formula, space group, system, theory, result, measured
famatinite-type Cu3SbSe4, -, -, DFT-HSE06, ΔHf -0.28 eV per atom, "formation enthalpy -178 kJ/mol (at 298 K, by electromotive force measurements)"
cadmium(II) telluride (CdTe), -, at 3 GPa, DFT-PBEsol, bulk modulus B0 55 GPa, "CdTe (cubic, F-43m) at ambient pressure: bulk modulus 42.4 GPa (298 K)"
zinc aluminate spinel, Fd-3m, -, DFT-HSE06, calculated band gap 5.98 eV, -
YAcS3, Pnma, -, r2SCAN+rVV10, magnetic moment per atom 0.00 μB/atom, -